| Formula | Space group | System | Method | Remark | Result | experimental value |
|---|---|---|---|---|---|---|
| double perovskite Sr2AlTaO6 | Fm-3m | - | r2SCAN+D3(BJ)-ATM | - | lowest optical phonon frequency at Γ (imaginary shown as negative) 44.48 cm-1; mean high-frequency relative permittivity 4.018; orientationally averaged refractive index in the long-wavelength limit 2.004; extraordinary minus ordinary refractive index 0.000 | - |
| Co5O8 | C2 | - | DFT-HSE06 | - | calculated lowest direct bandgap 2.08 eV | - |
| GaAlSb2 (gallium aluminum antimonide) | Pca21 | - | TPSS | doubtful: it includes the strain energy of another functional's geometry | E_f -0.04 eV per atom | - |
| LiTaO2 (lithium tantalum oxide) | P63/mmc | - | DFT (LDA) | doubtful | CBM effective mass 1.42 m_0 | - |
| anhydrite (CaSO4) | Cmcm | - | AFQMC on the volume (with the RPA's size correction) | - | equilibrium volume V_0 from auxiliary-field QMC 12.66 Å^3/atom; relative AFQMC correction to the equilibrium volume 1.4 %; auxiliary-field QMC bulk modulus B 71 GPa | volume = 12.72 Å³/atom (diffraction), bulk modulus = 56.1 GPa (anhydrite, adiabatic) |
| Cd2ZnO3 (cadmium zinc oxide) | Imm2 | zinc-on-cadmium antisite defect (Zn_Cd), under the most favorable growth conditions for the defect | r2SCAN with HSE06 band edges | - | E_form at the VBM (q = +2) 0.88 eV | - |
| ZnCrO4 | C2/m | - | DFT-r2SCAN | - | splitting of the top two valence bands 0.00 eV | - |
| ZnMnSn2O6 (zinc manganese tin oxide) | R3 | - | r2SCAN+U and HSE06 | - | clamped-ion dielectric permittivity ε(∞) 4.00; ionic contribution to the dielectric constant 9.02; optical index n 2.00; double refraction 0.070; electronic zero-frequency reflectivity R(0) 0.111; high-frequency polarizability α_∞ 14.0 Å³ per formula unit | - |
| NbC (niobium carbide) | P-6m2 | uniaxial strain ∥ [0001]: +0.8% | DFT-PBEsol | - | D(E) averaged from about 0.2 eV below to about 0.2 eV above E_F 0.811 states/eV per atom; average Fermi velocity 3.703 10⁵ m/s; E(ε) − E(0) 1.447 meV/atom; σ (uniaxial, tension positive) 5.200 GPa | - |
| Cu2Al2Se3S | C2 | nitrogen at the selenium position (N_Se), Wyck. 4c, x/a = 0.25, y/b = 0.73, z/c = 0.75 | r2SCAN with HSE06 band edges | further charges may be stable | zero-phonon line energy E_ZPL for capture of an electron by the defect with charge 0 1.96 eV; relaxation energy E_rel (electron capture, initial charge 0) 0.14 eV; photoluminescence peak energy for radiative recombination of a conduction-band electron with the defect in charge state 0 1.82 eV; emission FWHM at 300 K for electron capture in charge state 0 0.20 eV | - |
| V2NbCN2 | Imm2 | - | r2SCAN+SOC | - | E_f -0.88 eV per atom | - |
| Mg-Nb-Ir compound Mg2NbIr | F-43m | iridium-193 Mössbauer spectra | DFT-r2SCAN | - | isomer shift at Ir nuclei with respect to a metallic Ir absorber 1.27 mm/s; QS(Ir) 0.00 mm/s | - |
| YMgCo | C2/m | - | DFT-r2SCAN | - | Néel point 403 K; mean-field critical temperature 1100 K; Θ_CW 1010 K; magnon bandwidth W 1280 meV | - |
| Cr5B3(112) [I4/mcm]/Sb2Te(0001) [P-3m1] stack | - | - | r2SCAN+rVV10 | - | work of separation W_sep 2.79 J/m^2; closest atomic contact across the interface 2.52 Å; ΔΦ (Cr5B3 relative to Sb2Te) 0.57 eV | - |
| KSCN | Pbcm | - | r2SCAN + SOC | - | spin-orbit-induced spin splitting in the valence band 0.00 meV; α (VB spin splitting) 0.00 eV Å; spin splitting Δ_CB 0.00 meV; spin-splitting parameter α of the conduction band 0.00 eV Å | - |
| Pd-In compound PdIn2 | Fm-3m | - | DFT-r2SCAN | - | atomic volume 21.8 Å^3/atom | - |
| LiAgPdF5 (lithium silver palladium fluoride) | C2/c | - | DFT-r2SCAN | - | electron effective mass m_n* (density of states) 12 m_0; conduction-band effective DOS at 300 K 1e+21 cm⁻³; splitting between the lowest CB and the next like-spin CB 0.28 eV; effective mass (holes) 2.7 m_0; DOS effective mass m*_DOS (holes) 9.3 m_0; valence band effective density of states N_v at 300 K 7.1e+20 cm⁻³ | - |
| Sr-Pd-Sn compound SrPd4Sn2 | I4/mcm | - | DFT-r2SCAN | - | optical absorption per unit volume of a small spherical particle in water between 400 and 700 nm 26 μm²/μm³; optical absorption per unit volume of a small spherical particle in water between 700 and 1350 nm 6.7 μm²/μm³ | - |
| NaTlOsF6 | P312 | 189Os Mössbauer spectrum | DFT-r2SCAN | - | Os isomer shift relative to a ¹⁸⁹Ir source 1.54 mm/s | - |
| HfO2 | P42/nmc | holes | PBEsol on HSE06 bands + SOC | The mobility isn't shown to be converged with the carriers' mesh of wavevectors; Its two meshes differ by a factor of 1.5 or more, so the mobility and what follows from it may be far off; At their thermal speed the carriers would travel less than 0.5 nm between collisions, so transport in bands, which the calculation assumes, doesn't hold | effective DOS N_eff (T = 300 K) 29 ×10¹⁹ per cm³; modeled Seebeck coefficient at a carrier concentration of 1 × 10¹⁸ cm⁻³ and 300 K 710 uV/K; highest model-predicted power factor (PF) at 300 K 12 μW/(cm K²); clamped-ion dielectric permittivity ε(∞) 4.40; highest phonon energy ħω_max 91 meV | - |
| AgCrSnS4 (silver chromium tin sulfide) | Imma | - | DFT-r2SCAN | - | atomic volume 20.6 Å^3/atom | - |
| Sr3Zr2RuO9 (strontium zirconium ruthenium oxide) | P4/mmm | calcium at the strontium position (Ca_Sr) (site 1 of 2), 1 of 6 replaced | HSE12s | - | D(E) averaged from about 0.4 eV below to about 0.4 eV above E_F 0.002 states/eV per atom; net spin magnetic moment per cell 4 μB; largest on-site spin moment 1.292 μB | - |
| Ta-Nb-Mo-Rh compound TaNb2Mo2Rh | I4mm | at a pressure of 8 GPa | PET-OMAD-S (machine-learned potential) | - | lowest optical phonon frequency at Γ (imaginary shown as negative) 77.48 cm-1 | - |
| LaTiBiO6 (lanthanum titanium bismuth oxide) | P312 | - | TASK | - | CBM effective mass 0.82 m_0 | - |
| KAsF6 | R-3m | fluorine vacancy (V_F), under the most favorable growth conditions for the defect | r2SCAN with HSE06 band edges | - | E_form at the VBM (q = +1) -2.84 eV; E_form at the VBM (q = 0) 1.34 eV; E_form at the VBM (q = -1) 6.86 eV | - |
| Ta2P5 (tantalum phosphide) | Pnma | - | DFT-r2SCAN | - | Ta 5d projected DOS at the Fermi level (states/eV per Ta atom) 0.74; P 3p projected DOS at the Fermi level (states/eV per P atom) 0.22 | - |
| Cs-K-Au compound Cs3KAu4 | Pmmm | - | DFT-HSE06 | - | calculated lowest direct bandgap 0.81 eV; calculated E_g^SOC 0.60 eV; calculated direct band gap with SOC 0.78 eV | - |
| Tb-Al compound TbAl4 | Imma | - | DFT-r2SCAN | - | compression modulus 83 GPa | - |
| SrLaCuTe2Se | Cmcm | - | r2SCAN+rVV10 | - | stiffness matrix element C44 18.1 GPa; stiffness matrix element C55 25.7 GPa; stiffness matrix element C66 35.3 GPa | - |
| HgSe (mercury selenide) | Pnma | biaxially strained by -2.25% in the (100) plane | PET-OMAD-S+D3(BJ) (machine-learned potential) | doubtful: it relaxed to a cell whose proportions differ from the given one's by over 8% | lowest optical phonon frequency at Γ (imaginary shown as negative) 21.90 cm-1 | - |
| SrLaTa2O3N3 | P1 | - | DFT-r2SCAN | - | refractive index with the optical electric field at polar angle 90° from the z-axis and azimuthal angle 129° from the x-axis 2.466; refractive index with the optical electric field at polar angle 53° from the z-axis and azimuthal angle 39° from the x-axis 2.747; refractive index with the optical electric field at polar angle 37° from the z-axis and azimuthal angle −141° from the x-axis 2.809 | - |
| SrCaMg4O6 | C2/m | +1.5% biaxial strain in the (001) plane | rigid-ion Morse (force field) | - | E(ε) − E(0) 3.787 meV/atom; mean biaxial stress (tension positive) 3.313 GPa | - |